Calculated properties

compound & symmetry & case & method & remark & result & experiment \\
\hline
SnSi₃O₈ & Immm, no. 71 & - & PET-OMAD-S (machine-learned potential) & - & average volume per atom 8.9 Å3/atom & - \\
Ge2SiO6 & P2/m & - & HSE & - & calculated E_g^dir 4.65 eV & - \\
ScNi & Pm3̄m, no. 221 & - & LDA & - & average volume per atom 14.6 Å3/atom & volume = 15.94 Å³/atom (diffraction) \\
CuInSiTe₄ & I4̄, no. 82 & - & r²SCAN+rVV10 & - & calculated E_g^dir 1.39 eV & - \\
Cs2Sn2O3 & I213 & - & r²SCAN+rVV10, averaged at 300 K & - & ⟨m_h*⟩ 0.37 m_e & - \\
RbBe₂F₅ & R3, no. 146 & - & r²SCAN+rVV10 & - & average volume per atom 13.5 Å3/atom & RbBe2F5 (P1): volume = 14.31 Å³/atom (diffraction) \\
Li₄Mg₃ZnAs₄ & P4̄3m, no. 215 & - & GGA-PBEsol & doubtful & average ε_∞ 8.963; zero-frequency electronic refractive index (directional average) 2.994 & - \\
Sr₂Mg₂P₂Te & R3̄m, no. 166 & - & r²SCAN+rVV10 & - & formation enthalpy -1.38 eV per atom & - \\
CsGeBr₂Cl & Cmcm, no. 63 & - & r²SCAN+rVV10 & - & formation enthalpy -1.28 eV per atom & - \\
TlAl2F7 & Cmcm & - & r²SCAN+rVV10 & - & ρ 4.92 g/cc; decomposition energy ΔE_d (compound minus competing phases) 15 meV per atom; cohesive energy 5.13 eV per atom & - \\
rock-salt lanthanum phosphide & Fm3̄m, no. 225 & at 6 GPa & rSCAN & - & near-Fermi-level density of states (DOS, window half-width ≈ 0.2 eV) 0.067 states/eV per atom & - \\
Mg₂Pd₅ZnB₂ & P4/mbm, no. 127 & - & a learned potential, quasi-harmonic to first order, on a structure that the potential relaxed and DFT didn't & - & MLIP-predicted CLTE at T = 300 K, averaged over the three axes 13.1 ppm/K; average coefficient of linear thermal expansion between 300 and 1000 K from a machine-learned interatomic potential 14.0 ppm/K; Grüneisen parameter γ at 300 K (MLIP) 2.10; thermal pressure coefficient at 300 K from a machine-learning potential 5.88 MPa/K; linear thermal expansion coefficient along the a axis at 300 K from a machine-learning potential 17.2 ppm/K; α_b (300 K, MLIP) 17.2 ppm/K & - \\
Cr3Si-type Mo₃Al & - & at 12 GPa & LDA & - & near-Fermi-level density of states (DOS, window half-width ≈ 0.2 eV) 0.356 states/eV per atom & - \\
Rb₂SCl₆ & Fm3̄m, no. 225 & - & r²SCAN+rVV10 & - & ρ 2.94 g/cc; cohesive energy 2.68 eV per atom & - \\
NbS₂Cl₂ & C2/m, no. 12 & - & HSEsol & - & formation enthalpy -1.22 eV per atom & - \\
cadmium dolomite (MgCdC₂O₆) & - & - & PET-OMAD-S (machine-learned potential) & - & average volume per atom 10.3 Å3/atom & volume = 10.30 Å³/atom (diffraction) \\
BaAl₂S₄ (barium thioaluminate) & Ama2, no. 40 & start: r²SCAN & GW (G0W0@r²SCAN) & - & calculated band gap 5.56 eV & BaAl2S4 (cubic, Pa-3): band gap = 4.1 eV \\
Te3I & R-3m & - & rev-vdW-DF2 & - & ρ 6.16 g/cc; decomposition energy ΔE_d (compound minus competing phases) 87 meV per atom; electronic DOS g(E_F) 0.72 per eV per atom & - \\
K₂NaNb₂O₂(PO₄)₃ & Cc, no. 9 & - & HSE & - & calculated band gap 3.13 eV & - \\
SrTeO₃ (strontium tellurite) & P2₁/c, no. 14 & - & r²SCAN & - & formation enthalpy -2.11 eV per atom & - \\
GaN with 5% AlN, doped with 10^15 cm⁻³ Mg, grown at 710 °C with anion share 1 & - & - & HSE (33% exact exchange) & - & acceptor level E_A 0.483 eV & - \\
B1 strontium selenide & - & -2.4% uniaxial strain along [110], other dimensions held & r²SCAN+D3(BJ) & doubtful & electron effective mass 0.38 m_e & - \\
B2 CoAl & Pm-3m & - & GGA-PBEsol & - & average volume per atom 11.2 Å3/atom & - \\
Ba₂DyBiO₆ & Fm3̄m, no. 225 & - & HSE & 4f levels left out & calculated E_g^dir 3.97 eV & - \\
BaSrMoWO₈ & I4̄, no. 82 & - & HSE & - & calculated minimum direct band gap 5.582 eV & - \\
zinc-blende boron antimonide & - & - & r²SCAN & - & ρ 6.09 g/cc; decomposition energy ΔE_d (compound minus competing phases) 304 meV per atom; cohesive energy 4.06 eV per atom & - \\
Pb₂PaO₄Cl & P4/mmm, no. 123 & - & r²SCAN+rVV10 & - & shear modulus μ 40 GPa; tensile modulus 105 GPa & - \\
MoZrTiN3 & I4mm & - & GGA-PBEsol & - & min. optical phonon freq. at Γ (imag. as negative) 78.38 cm^-1 & - \\
KInSe₂ & I4/mcm, no. 140 & - & GGA-PBEsol & - & min. optical phonon freq. at Γ (imag. as negative) 62.64 cm^-1; average ε_∞ 6.139; κ_l,avg (300 K) 1.775 W/m·K; κ_L perpendicular to c at 300 K 0.915 W/m·K; lattice thermal conductivity κ_L along c at 300 K 3.497 W/m·K; orientation-averaged phonon thermal conductivity at 300 K for isotopically pure material 1.791 W/m·K & - \\
CsCdAs & P6₃/mmc, no. 194 & compare: structure & RPBE against the same structure & - & ΔE (RPBE) relative to the lower-lying structure in the trial report -11 meV per atom & - \\
CuAl3 & P4/mmm & - & r²SCAN & - & average volume per atom 14.6 Å3/atom & - \\
Mg₂Si (magnesium silicide) & Fm3̄m, no. 225 & +1% biaxial strain in the (110) plane & GGA-PBEsol & - & total energy per atom referenced to zero strain 1.705 meV per atom; ⟨σ_∥⟩ (tension positive) 1.281 GPa & - \\